We ran hybrid DFT (HSE06) on Cs2(SH)I (space group P21/m) and found that its calculated band gap is 4.5 eV.

We ran HSE06+SOC on InAs0.8125Sb0.1875/AlSb on GaSb(001) and found that its conduction band offset ΔEc (positive if lower in InAs0.8125Sb0.1875) is 1.335 eV, its valence band offset ΔEv (positive if lower in AlSb) is 0.010 eV, its calculated Eg(InAs0.8125Sb0.1875) is 0.111 eV and its calculated Eg(AlSb) is 1.456 eV.

When orthorhombic LaGaO3 (space group Pnma) is calculated with vdW-DF3-opt2, the calculated minimum direct band gap is 3.66 eV. Experiment gives it a band gap of 4.4 eV.

We ran DFT (r2SCAN) on BaBOF3 (space group P2_1/c) (at 300 K) and found that its a-axis lattice thermal conductivity of a single 100 nm grain is 1.3 W/(m K), its lattice contribution to the thermal conductivity along b within one grain of size 100 nm is 0.96 W/(m K) and its c-axis lattice thermal conductivity of a single 100 nm grain is 3.2 W/(m K).

When Cu7Ag2 (space group P-31m) is calculated with EAM (force field), the bulk elastic modulus is 110 GPa.

When a native Be interstitial in BeCN2 (space group I-42d) is calculated with r2SCAN with HSE06 band edges, the ZPL position for hole capture by a center of charge +1 is 3.27 eV, the lattice relaxation energy for hole capture by the +1 charge state is 2.09 eV, the average vibrational quantum for hole capture by a center of charge +1 is 104 meV, the lower-bound estimate of the Huang–Rhys parameter S for hole trapping in charge state +1 is 20.1, the classical barrier ΔEb for non-radiative hole capture in the +1 charge state is 0.17 eV and the free-to-bound emission peak (radiative hole capture, initial q = +1) is 1.18 eV.

We ran DFT (r2SCAN) on BaCa2Zn4 (space group Immm) and found that its imaginary part of the dielectric constant due to interband transitions at 0.5 eV is 82, its imaginary part of the dielectric constant due to interband transitions at 0.75 eV is 50, its imaginary part of the dielectric constant due to interband transitions at 1 eV is 27, its imaginary part of the dielectric constant due to interband transitions at 1.25 eV is 20, its imaginary part of the dielectric constant due to interband transitions at 1.5 eV is 15 and its imaginary part of the dielectric constant due to interband transitions at 2 eV is 9.0.

We ran DFT (r2SCAN) on Ca7CuPt2O12 (space group C2) (at 600 K) and found that its median mean free path of heat-carrying phonons is 9.6 nm, its median speed of heat-carrying phonons is 3.1 km/s and its median phonon lifetime (heat-carrying modes) is 2.4 ps.

We ran r2SCAN+rVV10 on Sc3SBr7 (space group P3m1) and found that its DOS effective mass md* of the conduction band is 6.7 m_e, its effective conduction band density of states (300 K) is 4.4e+20 per cm³, its energy separation between the two lowest conduction bands is 0.00 eV, its effective mass (holes) is 1.6 m_e, its mh* (DOS) is 4.0 m_e and its effective density of states in the valence band at 300 K is 2e+20 per cm³.

We ran r2SCAN+U on double perovskite Ca2FeOsO6 and found that its net magnetic moment μ is 0.2 Bohr magnetons per atom.

When BaMg2Sb2 (10-11) with an Ir (111) overlayer, fit 2 is calculated with r2SCAN+rVV10 with HSE06 band edges (remark: this method failed a lab check: a barrier's change between two metals on one substrate), the Schottky barrier Φn is 0.354 eV and the Schottky barrier Φp is 0.812 eV.

When a Mn-for-Hf substitution in scheelite-type HfGeO4 (1 in 4) is calculated with HSEsol, the calculated widest DOS gap near the Fermi level EF is 2.477 eV, the calculated HOMO-LUMO energy gap ΔEHL is 2.477 eV, the total magnetization of the cell is 3 Bohr magnetons and the maximum site-projected spin moment is 2.878 Bohr magnetons.

When LuMgTi4Co6 (space group I4/mmm) is calculated with DFT (r2SCAN) (remark: doubtful), the lowest optical-branch frequency at the BZ center (negative for an imaginary mode) is 98.90 cm^-1.

We ran r2SCAN+rVV10 on amorphous Sb19Ge12Te38Se31 (remark: a learned potential made the glass) and found that its mean Born charge of Ge is 2.45 e, its mean Born charge of Sb is 3.25 e, its mean Born charge of Se is -1.89 e and its mean Born charge of Te is -0.86 e.

We ran r2SCAN+rVV10 on Au (111) bonded to TiO2-ended SrTiO3 (001) and found that its interface spacing is 2.54 Å.

When AgMgPuCl6 (space group P-31c) is calculated with r2SCAN+U, the ΔEf is -1.9 eV atom⁻¹.

When a Cu-for-Mg substitution in MgSeO4 (space group Pnma) is calculated with r2SCAN with HSE06 band edges (remark: further charges may be stable), the number of unpaired electrons (q = +1) is 2, the number of unpaired electrons (q = 0) is 1 and the number of unpaired electrons (q = -1) is 0.00.

We ran r2SCAN+U on Sr4Y2Fe6O15 (space group Fmm2) and found that its average Bader volume of Sr is 16.9 Å3, its average Bader volume of Y is 11.8 Å3, its average Bader volume of Fe is 9.4 Å3 and its average Bader volume of O is 13.4 Å3.

We ran DFT (r2SCAN) on BaPtZn3 (space group Cmcm) and found that its bare Drude plasma energy is 3.80 eV, its lowest bare plasma energy over all polarisations is 2.47 eV, its lowest plasmon frequency is 10.17 eV, its localized surface plasmon resonance quality factor −ε1/ε2 at 633 nm is 0.75, its total solar absorptance of an opaque surface is 38 % and its luminous transmittance of a 10 nm thick film is 41 %.

When NaTi(CN2)2 (space group R-3m) is calculated with DFT (r2SCAN) (remark: the magnetic order is undecided), the site magnetic moment (max.) is 0.72 Bohr magnetons, the μ_0M_s is 0.13 T and the energy change from FM to the most stable non-FM ordering is 0.0 meV per magnetic atom.

When the (110) surface of CdBeTe2 (space group I-42d) is calculated with HSE06, as a correction to r2SCAN+rVV10, the surface IP_HSE06 is 5.64 eV and the surface hybrid-functional (HSE06) electron affinity at the most stable facet is 3.00 eV.

When Pb4CrSb3O13 (space group R3m) is calculated with r2SCAN+U, the first-neighbor distance r(Sb–O) is 1.95 Å, the first-neighbor distance r(Cr–O) is 2.00 Å and the first-neighbor distance r(Pb–O) is 2.27 Å.

When SnZrSi2O7 (space group C2) is calculated with DFT-PBEsol, the electron effective mass is 1.26 m_e.

We ran SG4 on C6H6N2O2Se (space group P-1) and found that its electron effective mass is 2.37 m_e.